Computed values

1. RbAuCO3 (Fmmm, no. 69): HSE06+D3 volume per atom 16.3 A^3/atom
2. Tl2SrCl4 (I4/mmm, no. 139): r2SCAN volume per atom 29.2 A^3/atom
3. Na3As-type sodium antimonide, +2% biaxial strain in the (0001) plane: PBEsol volume per atom 29.8 A^3/atom; vs experiment: unstrained Na3Sb (P63/mmc): volume = 29.48 Å³/atom (diffraction)
4. Rb2PdS6 (P4_2/m, no. 84): r2SCAN+rVV10 volume per atom 25.3 A^3/atom
5. GdNi3Al2 (P6/mmm, no. 191): r2SCAN volume per atom 14.8 A^3/atom
6. Ti4AgC2I (P-6m2, no. 187): r2SCAN+rVV10 volume per atom 15.0 A^3/atom
7. wurtz-kesterite Cu2ZnGeO4: r2SCAN volume per atom 11.8 A^3/atom
8. CeIrSb (P3m1, no. 156): r2SCAN volume per atom 23.2 A^3/atom